First-principles data

| formula | space group | method | phonon entropy at 50 K [J/(mol K)] | phonon entropy at 100 K [J/(mol K)] | phonon entropy at 200 K [J/(mol K)] | phonon entropy at 298 K [J/(mol K)] | phonon entropy at 600 K [J/(mol K)] | phonon entropy at 1000 K [J/(mol K)] | measured |
|---|---|---|---|---|---|---|---|---|---|
| Li4TiO4 | Cmcm | DFT (r2SCAN) | 3.6 | 18.9 | 72.9 | 127.8 | 257.4 | 365.4 | - |
| CoCrWO6 | P4_2nm | r²SCAN+U | 4.5 | 23.4 | 79.2 | 135.0 | 263.7 | 371.7 | - |
| AgHg2PO4 | Pbam | DFT (r2SCAN) | 44.0 | 96.8 | 175.2 | 231.2 | 349.6 | 444.8 | - |
| LaZrO2N | Pnma | DFT (r2SCAN) | 9.5 | 32.0 | 78.0 | 115.5 | 193.0 | 254.5 | - |
| Sc2Se3 | C2/c | DFT (r2SCAN) | 17.0 | 58.0 | 126.0 | 171.5 | 256.0 | 319.0 | - |
| La2CoGaO6 | R-3 | r²SCAN+U | 13 | 51 | 135 | 207 | 360 | 482 | - |
| A15 Zr3Au | - | DFT (r2SCAN) | 18.8 | 59.2 | 118.0 | 155.6 | 224.0 | 274.8 | - |
| hexagonal Mn2P | - | DFT (r2SCAN) | 3.0 | 17.1 | 49.2 | 74.1 | 123.3 | 160.8 | standard entropy 91.02 J/(mol K) (298.15 K, adiabatic calorimetry) |
| Rb5(HF2)F4·2H2O | Pccn | DFT (r2SCAN) | 86 | 216 | 400 | 522 | 763 | 959 | - |
| BiTe2 | C2/m | r²SCAN+rVV10 | 36.0 | 75.6 | 123.6 | 152.7 | 204.6 | 242.7 | - |
| CuMn(PO4)2 | P2_1/m | r²SCAN+U | 13 | 48 | 126 | 194 | 356 | 496 | - |
| SrAuO2 | C2/m | DFT (r2SCAN) | 14.8 | 40.0 | 81.6 | 113.2 | 176.4 | 226.0 | - |
| α-SeO2 | - | r²SCAN+rVV10 | 7.5 | 21.0 | 46.2 | 66.9 | 111.0 | 147.0 | standard entropy 66.7 J/(mol K) (tetragonal, 298.15 K) |
| Lu2CAt2 | P-3m1 | r²SCAN+rVV10 | 37.0 | 89.5 | 159.0 | 204.5 | 288.5 | 351.5 | - |
| NH4CsF2 | Pnma | DFT (r2SCAN) | 28.0 | 65.6 | 122.4 | 162.4 | 247.2 | 321.6 | - |
| NiTi3V2(PO4)6 | R3 | r²SCAN+U | 25 | 119 | 342 | 547 | 1030 | 1447 | - |
| BaCuInSe3 | Cmcm | r²SCAN+rVV10 | 42.6 | 109.8 | 201.0 | 258.0 | 361.2 | 437.4 | - |
| ordered Hg0.5Zn0.5S | I-42d | DFT (r2SCAN) | 14.4 | 30.2 | 55.4 | 73.0 | 106.4 | 131.6 | - |
| V2Te2O7F2 | P-1 | r²SCAN+U+rVV10 | 22 | 73 | 179 | 268 | 460 | 618 | - |
| Sr3Y2UP6 | C2/m | r²SCAN+rVV10 | 31 | 114 | 266 | 373 | 574 | 725 | - |
| IrAsTe | P2_13 | DFT (r2SCAN) | 6.3 | 27.6 | 66.3 | 93.6 | 144.0 | 181.8 | - |
| Ba3NbF10 | Cmcm | DFT (r2SCAN) | 39 | 120 | 272 | 388 | 616 | 790 | - |
| CrO3 | Ama2 | r²SCAN+rVV10 | 14.0 | 32.8 | 65.2 | 90.4 | 146.0 | 192.8 | standard entropy 72 J/(mol K) (298 K) |
| Ni4B3 | C2/c | DFT (r2SCAN) | 4.9 | 28.0 | 84.0 | 132.3 | 238.0 | 323.4 | Ni4B3 (phase not stated): standard entropy 114.7 J/(mol K) (298 K) |